Calculated properties

Experiment gives LiTaO3 (R3c) a band gap of 4.8 eV (powder, UV-vis diffuse reflectance). ferroelectric LiTaO3 (R3c) was studied in HSE06 with spin-orbit coupling, where its spin splitting at the bottom of the conduction band with the HSE06 hybrid functional equals 13 meV, its HSE06 band-gap energy (SOC included) equals 5.26 eV, its HSE06 spin splitting at the valence band maximum equals 9 meV, its α<sub>R</sub> (CBM, HSE06) equals 0.30 eV Å, its direct–fundamental bandgap difference ΔE<sub>g</sub> in HSE06 with SOC equals 0.03 eV and its valence-band-edge valley splitting calculated with HSE06 equals 9 meV. Within HSE06+D3, orthorhombic Ga(NH<sub>2</sub>)Te (Cmc2<sub>1</sub>) is found to have a theoretical band-gap energy of 3.1 eV. Within hybrid DFT (HSE06), rhombohedral sodium yttrium sulfide (NaYS<sub>2</sub>) (R-3m) is found to have a theoretical minimum direct band gap of 4.15 eV. In the lab, Cs2SnI6 (Fm-3m) shows a volume of 43.67 Å³/atom (293 K, diffraction). cesium tin(IV) iodide double perovskite was studied in optB86b-vdW, where its V/N equals 43 A^3/atom. tetragonal AlBP<sub>2</sub> (P-4m2) was studied in DFT (PBEsol), where its VRH shear modulus G equals 74.55 GPa, its E<sub>Hill</sub> equals 184.1 GPa, its c<sub>11</sub> equals 223.6 GPa, its c<sub>12</sub> equals 32.53 GPa and its c<sub>13</sub> equals 74.31 GPa. When C (diamond, Fd-3m) at ambient pressure is measured, the band gap is 5.48 eV (298 K). C (Fd-3m) (at 9 GPa) was studied in PBE+D3(BJ), where its theoretical band-gap energy equals 4.6 eV. hexagonal HfNbNi<sub>6</sub> (P-6m2) was studied in DFT (r2SCAN), where its net spin moment equals 0.0 μ_B/atom. orthorhombic Pb<sub>2</sub>YOF<sub>5</sub> (Imm2) was studied in DFT (PBEsol), where its net spin moment equals 0.0 μ_B/atom.